crystal, symmetry, case, theory, remark, result, experiment
Fe₂PtNi₉, P4/mmm, uniaxial [100] strain of -1%, GGA-PBE, -, c lattice constant 10.75 Å; mass per unit volume 10.09 g/cm³; ⟨dNN⟩ 2.489 Å; minimum distance from Pt to its nearest neighbors 2.527 Å; distance from Pt to its farthest first-shell neighbor 2.608 Å; average lateral strain 0.386 %, -
BaTiSi3O9, P-6c2, -1% biaxial strain in the (10-10) plane, r²SCAN, -, c lattice constant 9.710 Å; mass per unit volume 3.695 g/cm³; ⟨dNN⟩ 1.717 Å; minimum distance from Ba to its nearest neighbors 2.740 Å; distance from Ba to its farthest first-shell neighbor 2.765 Å; out-of-plane strain normal to (10-10) 0.781 %, "unstrained BaTiSi3O9 (P-6c2): a = 6.61, c = 9.73 Å; unstrained BaTiSi3O9 (benitoite, P-6c2): density = 3.64 g/cm³"
CdZn₂SeTe₂, I-4m2, -, GGA-PBEsol, doubtful, c lattice constant 18.26 Å, -
TlSbPF, R3m, uniaxial [1-100] strain of +1.5%, rev-vdW-DF2, doubtful, c lattice constant 21.78 Å, -
NaHF₂, R-3m, -, r²SCAN, -, c lattice constant 13.75 Å; mass per unit volume 2.248 g/cm³; ⟨dNN⟩ 1.422 Å, "a = 3.468, c = 13.76 Å (298 K, X-ray powder diffraction with a tungsten internal standard), density = 2.14 g/cm³"
Al3PAs2, P3m1, +1% biaxial strain in the (10-10) plane, GGA-PBEsol, -, c lattice constant 9.823 Å; mass per unit volume 3.233 g/cm³; ⟨dNN⟩ 2.422 Å; minimum distance from Al to its nearest neighbors 2.389 Å; distance from Al to its farthest first-shell neighbor 2.477 Å; out-of-plane strain normal to (10-10) -0.683 %, -
tetragonal PbTiO₃, -, -, r²SCAN, doubtful, c lattice constant 4.367 Å, "a = 3.904, c = 4.151 Å (tetragonal)"
MgZnGe₂O₆, R3, uniaxial [11-20] strain of -0.8%, GGA-PBEsol, -, c lattice constant 13.86 Å; mass per unit volume 5.572 g/cm³; ⟨dNN⟩ 1.905 Å; minimum distance from Ge to its nearest neighbors 1.868 Å; distance from Ge to its farthest first-shell neighbor 1.968 Å; average lateral strain 0.233 %, -